According to DFT-r2SCAN, AgInZr4 in P2/m, monoclinic has an atomic volume of 21.8 A^3/atom. At the DFT-PBEsol level, Al2GaN4Y in Pmm2, orthorhombic shows an atomic volume of 12.3 A^3/atom. According to DFT-PBEsol, LaPS in Pnma, orthorhombic (+1.5% uniaxial strain along [100]) has an atomic volume of 22.4 A^3/atom. At the DFT-r2SCAN level, LaSe3Ti in Pnma, orthorhombic shows an atomic volume of 23.6 A^3/atom. According to DFT-r2SCAN, Sm in Fm-3m has an atomic volume of 33.8 A^3/atom. As measured, Sm (P63/mmc) has a volume of 33.79 Å³/atom (diffraction). At the DFT-r2SCAN level, NbO2 in C2/m shows an atomic volume of 11.5 A^3/atom. In the lab, NbO2 (I41/a) shows a volume of 11.59 Å³/atom (diffraction). At the DFT-r2SCAN level, Al2Cu3Zn in Cmmm, orthorhombic shows an atomic volume of 12.7 A^3/atom. According to DFT-HSE06, Co6Ge4Pt in P3m1, trigonal (-1.5% biaxial strain in the (0001) plane) (remark: doubtful: this method may have relaxed the cell to another structure than the given one) has an atomic volume of 13.2 A^3/atom. At the r2SCAN+rVV10 level, C10H2I2O2S2 in P2_1/c, monoclinic shows an atomic volume of 15.9 A^3/atom. Experiment gives it a volume of 16.37 Å³/atom (93 K, diffraction). At the DFT-HSE06 level, O3SrZn2 in Cmc2_1, orthorhombic shows an atomic volume of 14.3 A^3/atom. According to PET-OMat-S (machine-learned potential), Ir4MnTa3 in Cmmm, orthorhombic has an atomic volume of 15.4 A^3/atom. According to DFT-r2SCAN, CdCuNaS2 in P3m1, trigonal has an atomic volume of 20.0 A^3/atom.